First-principles data

r²SCAN+D4 gives θ-Fe4Al13 (space group C2/m) a spin moment of Fe of 1.26 μB.
PBEsol predicts that Fe$_{4}$PrP$_{12}$ (space group Im$\bar{3}$, No. 204) (remark: 4f moments left out) has a spin moment of Fe of 0.00 μB.
PBEsol predicts that filled skutterudite Fe$_{4}$LaSb$_{12}$ has a spin moment of Fe of 0.25 μB.
revPBE+D3 gives ferric selenite (Fe$_{2}$(SeO$_{3}$)$_{3}$) (space group P6$_{3}$/m, No. 176) (remark: D3 may have made this false) a spin moment of Fe of 3.66 μB.
r²SCAN+U predicts that calcite-type iron borate has a spin moment of Fe of 4.05 μB. In experiments on FeBO3 (R-3c), the ordered moment is 4.7 μB (for Fe, at 77 K).
r²SCAN+rVV10 gives iron aluminate spinel a spin moment of Fe of 3.23 μB.